Reported measurements

By experiment, one obtains for CoTe2 (CdI2 type, P-3m1, 3 atoms per cell) a unit cell volume of 67 Å³. Measurements on Cs2ReF6 (trigonal, P-3m1, Z = 1) yield a unit cell volume of 172.6 Å³. Measurements on BaFeF4 (Cmc21, 24 atoms per cell, diffraction) yield a unit cell volume of 367.9 Å³. Measurements on C10H8Cl4CuN2 (P-1, 25 atoms per cell, 150 K, diffraction) yield a unit cell volume of 329 Å³. By experiment, one obtains for La2C3 (Pu2C3 type, cubic, I-43d, 40 atoms per cell) a unit cell volume of 682.3 Å³. Measurements on AsSbU (Cu2Sb type, P4/nmm, 6 atoms per cell, X-ray diffraction) yield a unit cell volume of 145.9 Å³. By experiment, one obtains for Ca2N (R-3m, hexagonal axes, 9 atoms per cell, 298 K, diffraction) a unit cell volume of 216.2 Å³. By experiment, one obtains for NbS2 (R3m, hexagonal axes, Z = 3) a unit cell volume of 172.5 Å³. By experiment, one obtains for CuH4C3N3Cl (P-1, 24 atoms per cell, 203 K, diffraction) a unit cell volume of 273.3 Å³. Measurements on NbBi2O6 (Pca21, Z = 4, 295 K, diffraction) yield a unit cell volume of 490.7 Å³. By experiment, one obtains for Na2CuP (Cmcm, Z = 4, diffraction) a unit cell volume of 320.7 Å³. By experiment, one obtains for CaTaO2N (alloy, Pnma, Z = 4, diffraction) a unit cell volume of 246.1 Å³. By experiment, one obtains for Na6Fe2C4SO16 (Fd-3, 232 atoms per cell, diffraction) a unit cell volume of 2722 Å³. By experiment, one obtains for NdFeO3 (Pnma, Z = 4, powder XRD) a unit cell volume of 236.4 Å³. By experiment, one obtains for LaCo2Ge2 (I4/mmm, 10 atoms per cell, powder X-ray diffraction) a unit cell volume of 173.3 Å³. Measurements on C10H5F4O2 (P-1, 42 atoms per cell, 203 K, diffraction) yield a unit cell volume of 472.3 Å³. By experiment, one obtains for Na2CoP2H2O6 (Pnma, Z = 4, diffraction) a unit cell volume of 595.1 Å³. By experiment, one obtains for GdInAu (P-62m, 9 atoms per cell, diffraction) a unit cell volume of 204.4 Å³. Measurements on Mn5SiB2 (Cr5B3 type, I4/mcm, Z = 4) yield a unit cell volume of 328.6 Å³. Measurements on Zn2SnO4 (spinel, Fd-3m, 56 atoms per cell) yield a unit cell volume of 651 Å³. Measurements on Er2V2O7 (Fd-3m, 88 atoms per cell, X-ray diffraction) yield a unit cell volume of 997.7 Å³. By experiment, one obtains for Ga2PdI8 (C2/m, 22 atoms per cell, diffraction) a unit cell volume of 872.7 Å³. Measurements on Rh (fcc, Fm-3m, 4 atoms per cell) yield a unit cell volume of 54.87 Å³. Measurements on Rb3FeF6 (cubic, Fm-3m, 40 atoms per cell) yield a unit cell volume of 700.2 Å³. Measurements on Li3AlN2 (cubic, Ia-3, Z = 16) yield a unit cell volume of 849.3 Å³. Measurements on NbH2 (fluorite type, Fm-3m, 12 atoms per cell) yield a unit cell volume of 95.01 Å³. By experiment, one obtains for CeMo16O44 (R-3, hexagonal axes, Z = 3, 293 K, diffraction) a unit cell volume of 2776 Å³. Measurements on CuSO4 (Pnma, Z = 4, 100 K, diffraction) yield a unit cell volume of 270.6 Å³. Measurements on Ir (Fm-3m, 4 atoms per cell, diffraction) yield a unit cell volume of 56.6 Å³. By experiment, one obtains for Na3B6ClO10 (P212121, 80 atoms per cell, 296 K, diffraction) a unit cell volume of 946.3 Å³. Measurements on CeC2 (I4/mmm, 6 atoms per cell, diffraction) yield a unit cell volume of 97.26 Å³. Measurements on Al(FeB)2 (Cmmm, 10 atoms per cell, polycrystal) yield a unit cell volume of 92.59 Å³.